Simulation summary

* C10H12Br10S8 [P-1]: r2SCAN+rVV10 bulk modulus divided by modulus of rigidity 2.18, longitudinal wave velocity 2.63 km s⁻¹, transverse sound velocity 1.40 km s⁻¹, average elastic wave velocity vm 1.57 km s⁻¹, Debye temperature TD 178 K, κL,min 0.44 W m⁻¹ K⁻¹
* Cu2HgGeTeS3 [Cm]: r²SCAN bulk modulus divided by modulus of rigidity 2.57, longitudinal wave velocity 4.15 km s⁻¹, transverse sound velocity 2.10 km s⁻¹, average elastic wave velocity vm 2.36 km s⁻¹, Debye temperature TD 251 K, κL,min 0.59 W m⁻¹ K⁻¹
* Tl4HgI6 [P4/mnc]: r2SCAN+rVV10 bulk modulus divided by modulus of rigidity 1.94, longitudinal wave velocity 2.14 km s⁻¹, transverse sound velocity 1.19 km s⁻¹, average elastic wave velocity vm 1.32 km s⁻¹, Debye temperature TD 118 K, κL,min 0.23 W m⁻¹ K⁻¹
* MgPSeS2 [C2/m]: r2SCAN+rVV10 bulk modulus divided by modulus of rigidity 1.61, longitudinal wave velocity 4.17 km s⁻¹, transverse sound velocity 2.43 km s⁻¹, average elastic wave velocity vm 2.70 km s⁻¹, Debye temperature TD 286 K, κL,min 0.64 W m⁻¹ K⁻¹
* La3ZrSb5 [P63/mcm]: r2SCAN+rVV10 (remark: metallic, and in good metals electrons carry most of the heat) bulk modulus divided by modulus of rigidity 1.79, longitudinal wave velocity 4.00 km s⁻¹, transverse sound velocity 2.27 km s⁻¹, average elastic wave velocity vm 2.52 km s⁻¹, Debye temperature TD 246 K, κL,min 0.51 W m⁻¹ K⁻¹; vs experimental value: Debye temperature 233 K (calorimetric, relaxation calorimetry)
* Ag2AuTe5 [C2/m]: r2SCAN+rVV10 (remark: metallic, and in good metals electrons carry most of the heat) bulk modulus divided by modulus of rigidity 2.98, longitudinal wave velocity 3.30 km s⁻¹, transverse sound velocity 1.59 km s⁻¹, average elastic wave velocity vm 1.78 km s⁻¹, Debye temperature TD 178 K, κL,min 0.41 W m⁻¹ K⁻¹
* Zr2MoZn [P4/mmm]: r²SCAN (remark: metallic, and in good metals electrons carry most of the heat) bulk modulus divided by modulus of rigidity 3.68, longitudinal wave velocity 4.68 km s⁻¹, transverse sound velocity 2.09 km s⁻¹, average elastic wave velocity vm 2.36 km s⁻¹, Debye temperature TD 265 K, κL,min 0.70 W m⁻¹ K⁻¹
* Sr2PdRhO6 [C2/m]: r²SCAN bulk modulus divided by modulus of rigidity 2.91, longitudinal wave velocity 6.04 km s⁻¹, transverse sound velocity 2.93 km s⁻¹, average elastic wave velocity vm 3.29 km s⁻¹, Debye temperature TD 425 K, κL,min 1.2 W m⁻¹ K⁻¹
* CaMnPdGe2 [I-4m2]: r²SCAN (remark: metallic, and in good metals electrons carry most of the heat) bulk modulus divided by modulus of rigidity 1.82, longitudinal wave velocity 4.90 km s⁻¹, transverse sound velocity 2.76 km s⁻¹, average elastic wave velocity vm 3.07 km s⁻¹, Debye temperature TD 345 K, κL,min 0.83 W m⁻¹ K⁻¹
* Sc5AgIn4 [P4/mmm]: r²SCAN (remark: metallic, and in good metals electrons carry most of the heat) bulk modulus divided by modulus of rigidity 2.25, longitudinal wave velocity 4.42 km s⁻¹, transverse sound velocity 2.34 km s⁻¹, average elastic wave velocity vm 2.61 km s⁻¹, Debye temperature TD 278 K, κL,min 0.65 W m⁻¹ K⁻¹
* MgV3Ru4 [P4/mmm]: r²SCAN (remark: metallic, and in good metals electrons carry most of the heat) bulk modulus divided by modulus of rigidity 1.78, longitudinal wave velocity 6.28 km s⁻¹, transverse sound velocity 3.56 km s⁻¹, average elastic wave velocity vm 3.96 km s⁻¹, Debye temperature TD 492 K, κL,min 1.3 W m⁻¹ K⁻¹
* V4Ge2CN [P-3m1]: r²SCAN (remark: metallic, and in good metals electrons carry most of the heat) bulk modulus divided by modulus of rigidity 1.59, longitudinal wave velocity 6.53 km s⁻¹, transverse sound velocity 3.82 km s⁻¹, average elastic wave velocity vm 4.23 km s⁻¹, Debye temperature TD 554 K, κL,min 1.5 W m⁻¹ K⁻¹
* La8As3PS4 [R-3m]: r2SCAN+rVV10 (remark: metallic, and in good metals electrons carry most of the heat) bulk modulus divided by modulus of rigidity 1.74, longitudinal wave velocity 4.95 km s⁻¹, transverse sound velocity 2.83 km s⁻¹, average elastic wave velocity vm 3.14 km s⁻¹, Debye temperature TD 311 K, κL,min 0.65 W m⁻¹ K⁻¹
* Y2RuB10 [Pbam]: r²SCAN (remark: metallic, and in good metals electrons carry most of the heat) bulk modulus divided by modulus of rigidity 1.69, longitudinal wave velocity 8.34 km s⁻¹, transverse sound velocity 4.80 km s⁻¹, average elastic wave velocity vm 5.33 km s⁻¹, Debye temperature TD 729 K, κL,min 2.1 W m⁻¹ K⁻¹
* Ba2SrPd [Immm]: r2SCAN+rVV10 (remark: metallic, and in good metals electrons carry most of the heat) bulk modulus divided by modulus of rigidity 1.56, longitudinal wave velocity 2.51 km s⁻¹, transverse sound velocity 1.47 km s⁻¹, average elastic wave velocity vm 1.63 km s⁻¹, Debye temperature TD 134 K, κL,min 0.23 W m⁻¹ K⁻¹
* Zr4CAs2N [P-3m1]: r²SCAN (remark: metallic, and in good metals electrons carry most of the heat) bulk modulus divided by modulus of rigidity 1.57, longitudinal wave velocity 6.81 km s⁻¹, transverse sound velocity 4.00 km s⁻¹, average elastic wave velocity vm 4.43 km s⁻¹, Debye temperature TD 521 K, κL,min 1.3 W m⁻¹ K⁻¹